formula; symmetry; method; result; expt.
germanium arsenide; R3m; r2SCAN+rVV10; "onset of interband transitions 1.80 eV; solar absorptance of an opaque sample 62 %; luminous transmittance of a 10 nm thick film 41 %; hyperbolic window width 0.00 eV; avg. Im ε_inter for λ from 800 to 2500 nm 0.28"; -
rock salt vanadium nitride; -; HSEsol; "effective isotropic shear modulus μ 201 GPa; E (polycrystalline average) 489 GPa; isotropic Poisson's ratio 0.216; elastic stiffness constant C11 700 GPa; elastic stiffness constant C12 79.4 GPa; elastic stiffness constant C13 79.4 GPa"; "shear modulus = 142 GPa (NaCl type), Young's modulus = 357 GPa (NaCl type); VN (Fm-3m): Poisson's ratio = 0.256 (film, VRH average of measured elastic constants), C12 = 135 GPa (film, line-focus acoustic microscopy); VN (cubic, Fm-3m): C11 = 537 GPa (epitaxial single-crystal film on MgO(001), 2.6 um thick, SAW velocity directional variation)"
c-boron nitride; -; DFT (LDA); calculated direct band gap 8.699 eV; BN (hexagonal layered, P63/mmc): smallest direct gap = 6.36 eV (film, 300 K, photocurrent excitation spectroscopy)
Hf3Os2Bi; P4/mmm; DFT-r2SCAN; "D_calc 15.71 g cm⁻³; signed distance to the hull of all other phases (positive above) 142 meV/atom; cohesive energy of the solid 6.72 eV per atom; DOS at the Fermi level 0.27 per eV per atom"; -